First-principles data

* orthorhombic O4 Sr2 V1 [#33]: DFT-HSE06 electronic part of the relative permittivity (ε_el) 3.64, refraction index 1.91, optical birefringence 0.028, below-gap reflectance 0.097, α_el 11.5 Å³ per formula unit [expt.: O4 Sr2 V1 (I4/mmm): electronic permittivity 5.83 (polycrystal, 280 K, Lorentz fit to infrared reflectivity)]
* tetragonal Ni1 Pt6 W1 [#139]: DFT-r2SCAN (remark: metallic, and in good metals electrons carry most of the heat) B/G 3.21, longitudinal wave speed c_L 4.40 km s⁻¹, transverse acoustic velocity 2.06 km s⁻¹, average acoustic velocity 2.32 km s⁻¹, characteristic Debye temperature Θ 282 K, amorphous limit of the lattice thermal conductivity 0.79 W/(m K)
* trigonal Ag1 Cu1 In2 Ni2 [#156], under biaxial strain of -2% in the (11-20) plane: SevenNet-l3i5 (machine-learned potential) frequency of the lowest Γ-point optical mode (negative values denote imaginary frequencies) 60.69 cm-1
* tetragonal Gd1 O4 V1 [#88], for T = 600 K: DFT-r2SCAN κ_lat (a axis) 3.6 W/(m K), LTC along the b-axis 3.6 W/(m K), lattice thermal conductivity along the c axis 2.9 W/(m K)
* Sc3Zn2Ga4 [C2/m]: DFT-r2SCAN volume-specific absorption cross-section σ_abs/V of a small sphere in H₂O (400–700 nm) 14 μm²/μm³, volume-specific absorption cross-section σ_abs/V of a small sphere in H₂O (700–1350 nm) 6.2 μm²/μm³
* rhombohedral K1 O2 Rh1 [#166]: DFT-r2SCAN density-of-states mass of conduction electrons 4.4 m_e, effective density of states at the conduction band edge at 300 K 2.3e+20 cm^-3, ΔE to next CB 0.80 eV, effective mass of a hole (m*_h) 8.0 m_e, hole density-of-states effective mass 22 m_e, effective density of states at the valence band edge at 300 K 2.6e+21 cm^-3
* orthorhombic Ca3 Mg1 [#63], ε_[001] = -0.75%, uniaxial: MS-B86bl mean density of states in a window of roughly ±0.2 eV centred on E_F 1.070 states/eV per atom
* monoclinic Cs1 O4 Sb1 Ti1 [#11]: r²SCAN+rVV10 zz component of the Cs electric-field-gradient tensor in its principal axis system -8.50 ×10²¹ V/m², EFG asymmetry parameter η at the Cs site 0.82, magnitude of the Cs quadrupole coupling constant 0.705 MHz, highest ν_NQR(Cs) 0.140 MHz, zz component of the Ti electric-field-gradient tensor in its principal axis system 1.31 ×10²¹ V/m², EFG asymmetry parameter η at the Ti site 0.38